We ran PBEsol+DMFT at 600 K, paramagnetic on chromium germanium carbide MAX phase (space group P6$_3$/mmc) (kelvin: 600) and found that its paramagnet's gap by DMFT is 0.0 eV, its mass enhancement by DMFT is 1.8, its electronic heat capacity coefficient γ by DMFT, per formula unit is 17.4 mJ/(mol K²), its lasting local moment by DMFT is 0.7 μB and its instantaneous local moment by DMFT is 2.10 μB. In the lab, Cr2GeC (Cr2AlC type, P63/mmc) shows a band gap of 0 eV (a metal, no gap) and a Sommerfeld coefficient of 26.12 mJ/(mol K²) (specific heat).
When cattierite (cobalt disulfide) is calculated with PBEsol+DMFT at 600 K with a fixed double counting, paramagnetic, the paramagnet's gap by DMFT is 0.0 eV, the mass enhancement by DMFT is 2.7, the electronic heat capacity coefficient γ by DMFT, per formula unit is 17.3 mJ/(mol K²), the largest instantaneous local moment along one axis by DMFT is 1.53 μB and the paramagnet's largest lasting local moment along one axis by DMFT is 0.8 μB. In the lab, it shows a band gap of 0 eV (a metal, no gap) and a Sommerfeld coefficient of 25.8 mJ/(mol K²) (single crystal).
We ran PBEsol+DMFT at 600 K with a fixed double counting, paramagnetic on V$_3$Sb$_2$ (space group C2/m) (double counting: fixed, kelvin: 600) and found that its paramagnet's gap by DMFT is 0.0 eV, its mass enhancement by DMFT is 1.5, its electronic heat capacity coefficient γ by DMFT, per formula unit is 20.7 mJ/(mol K²), its paramagnet's largest lasting local moment along one axis by DMFT is 0.5 μB and its largest instantaneous local moment along one axis by DMFT is 2.00 μB. In the lab, V3Sb2 (R-3m) shows a band gap of 0 eV (a metal, no gap) and a Sommerfeld coefficient of 18.5 mJ/(mol K²) (at low temperatures, from the heat capacity, on a polycrystal).
We ran PBEsol+DMFT at 600 K with a fixed double counting, paramagnetic on L12 GaNi$_3$ (double counting: fixed, kelvin: 600) and found that its paramagnet's gap by DMFT is 0.0 eV, its mass enhancement by DMFT is 1.7, its electronic heat capacity coefficient γ by DMFT, per formula unit is 22.2 mJ/(mol K²), its paramagnet's largest lasting local moment along one axis by DMFT is 0.2 μB and its largest instantaneous local moment along one axis by DMFT is 1.01 μB. Measurements on GaNi3 (Cu3Au type, Pm-3m) find a band gap of 0 eV (a metal, no gap) and a Sommerfeld coefficient of 24 mJ/(mol K²).
We ran PBEsol+DMFT at 600 K with a fixed double counting, paramagnetic on FeLiP (space group P4/nmm) (double counting: fixed, kelvin: 600) and found that its paramagnet's gap by DMFT is 0.0 eV, its mass enhancement by DMFT is 1.4, its electronic heat capacity coefficient γ by DMFT, per formula unit is 5.2 mJ/(mol K²), its paramagnet's largest lasting local moment along one axis by DMFT is 0.3 μB and its largest instantaneous local moment along one axis by DMFT is 1.69 μB. Experiment gives FeLiP (P4/nmm) a Sommerfeld coefficient of 16.08 mJ/(mol K²) (at low temperatures, from the heat capacity above Tc, on a polycrystal).
We ran PBEsol+DMFT at 600 K with U = 8.9 eV, paramagnetic on perovskite NiLaO$_3$ (space group R$\bar{3}$c) (u: 8.9, double counting: following, kelvin: 600) and found that its paramagnet's gap by DMFT is 0.0 eV, its mass enhancement by DMFT is 2.8, its electronic heat capacity coefficient γ by DMFT, per formula unit is 11.4 mJ/(mol K²), its paramagnet's largest lasting local moment along one axis by DMFT is 0.6 μB and its largest instantaneous local moment along one axis by DMFT is 1.37 μB. When NiLaO3 (R-3c) is measured, the band gap is 0 eV (a metal, no gap) and the Sommerfeld coefficient is 11.7 mJ/(mol K²) (on a single crystal).
We ran PBEsol+DMFT at 600 K with a fixed double counting, paramagnetic on Ti6Sn5 (space group P63/mmc) (double counting: fixed, kelvin: 600) and found that its paramagnet's gap by DMFT is 0.0 eV, its mass enhancement by DMFT is 1.3, its electronic heat capacity coefficient γ by DMFT, per formula unit is 38.1 mJ/(mol K²), its paramagnet's largest lasting local moment along one axis by DMFT is 0.3 μB and its largest instantaneous local moment along one axis by DMFT is 1.70 μB. In experiments on Ti6Sn5 (P63/mmc), the band gap is 0 eV (a metal, no gap) and the Sommerfeld coefficient is 40 mJ/(mol K²) (at a low temperature, from the heat capacity).
We ran PBEsol+DMFT at 600 K with a fixed double counting, paramagnetic on Ti$_3$NiS$_6$ (space group R$\bar{3}$) (double counting: fixed, kelvin: 600) and found that its paramagnet's gap by DMFT is 0.0 eV, its mass enhancement by DMFT is 1.5, its electronic heat capacity coefficient γ by DMFT, per formula unit is 13.7 mJ/(mol K²), its paramagnet's largest lasting local moment along one axis by DMFT is 0.3 μB and its largest instantaneous local moment along one axis by DMFT is 1.51 μB. Experimentally, Ni0.3333TiS2 (alloy) has a band gap of 0 eV (a metal, no gap) and a Sommerfeld coefficient of 10 mJ/(mol K²).
When LiV2O4 (space group Fd-3m) (double counting: following, kelvin: 600) is calculated with PBEsol+DMFT at 600 K, paramagnetic, the paramagnet's gap by DMFT is 0.0 eV, the mass enhancement by DMFT is 3.9, the electronic heat capacity coefficient γ by DMFT, per formula unit is 187.1 mJ/(mol K²), the paramagnet's largest lasting local moment along one axis by DMFT is 1.2 μB and the largest instantaneous local moment along one axis by DMFT is 1.78 μB. In the lab, LiV2O4 (spinel, Fd-3m) shows a Sommerfeld coefficient of 420 mJ/(mol K²).
When cubic perovskite strontium cobaltite (double counting: fixed, kelvin: 1200) is calculated with PBEsol+DMFT at 1200 K with a fixed double counting, paramagnetic, the paramagnet's gap by DMFT is 0.0 eV, the mass enhancement by DMFT is 2.4, the electronic heat capacity coefficient γ by DMFT, per formula unit is 80.7 mJ/(mol K²), the paramagnet's largest lasting local moment along one axis by DMFT is 1.5 μB and the largest instantaneous local moment along one axis by DMFT is 1.99 μB. In the lab, SrCoO3 (Pm-3m) shows a Sommerfeld coefficient of 45.7 mJ/(mol K²) (from the heat capacity, on a polycrystal).
When marcasite-type cobalt diselenide (double counting: fixed, kelvin: 600) is calculated with PBEsol+DMFT at 600 K with a fixed double counting, paramagnetic, the paramagnet's gap by DMFT is 0.0 eV, the mass enhancement by DMFT is 2.3, the electronic heat capacity coefficient γ by DMFT, per formula unit is 15.4 mJ/(mol K²), the paramagnet's largest lasting local moment along one axis by DMFT is 0.7 μB and the largest instantaneous local moment along one axis by DMFT is 1.50 μB. In experiments on CoSe2 (Pa-3), the band gap is 0 eV (a metal, no gap). In experiments on CoSe2 (phase not stated), the Sommerfeld coefficient is 11.01 mJ/(mol K²) (polycrystal).
We ran PBEsol+DMFT at 600 K with U = 6 eV and a fixed double counting, paramagnetic on Ni$_3$Ca (space group R$\bar{3}$m) (u: 6.0, double counting: fixed, kelvin: 600) and found that its paramagnet's gap by DMFT is 0.0 eV, its mass enhancement by DMFT is 1.5, its electronic heat capacity coefficient γ by DMFT, per formula unit is 21.0 mJ/(mol K²), its paramagnet's largest lasting local moment along one axis by DMFT is 0.2 μB and its largest instantaneous local moment along one axis by DMFT is 0.98 μB. In the lab, Ni3Ca (R-3m) shows a band gap of 0 eV (a metal, no gap) and a Sommerfeld coefficient of 36.28 mJ/(mol K²) (with spin fluctuations fitted by a separate term, at a low temperature, by heat-pulse relaxation calorimetry, on a single crystal).
When cubic Laves phase Co$_2$Lu (space group Fd$\bar{3}$m) is calculated with PBEsol+DMFT at 600 K with a fixed double counting, paramagnetic, the paramagnet's gap by DMFT is 0.0 eV, the mass enhancement by DMFT is 1.7, the electronic heat capacity coefficient γ by DMFT, per formula unit is 13.1 mJ/(mol K²), the largest instantaneous local moment along one axis by DMFT is 1.51 μB and the paramagnet's largest lasting local moment along one axis by DMFT is 0.4 μB. Experimentally, Co2Lu (Fd-3m) has a band gap of 0 eV (a metal, no gap) and a Sommerfeld coefficient of 26.55 mJ/(mol K²) (zero field, at 0 K, low-temperature heat capacity).
We ran PBEsol+DMFT at 600 K with a fixed double counting, paramagnetic on Co$_2$KAs$_2$ (space group I4/mmm) (double counting: fixed, kelvin: 600) and found that its paramagnet's gap by DMFT is 0.0 eV, its mass enhancement by DMFT is 1.3, its electronic heat capacity coefficient γ by DMFT, per formula unit is 6.4 mJ/(mol K²), its paramagnet's largest lasting local moment along one axis by DMFT is 0.1 μB and its largest instantaneous local moment along one axis by DMFT is 1.43 μB. In experiments on Co2KAs2 (I4/mmm), the band gap is 0 eV (a metal, no gap) and the Sommerfeld coefficient is 6.9 mJ/(mol K²) (below 5 K, from the heat capacity, on a single crystal).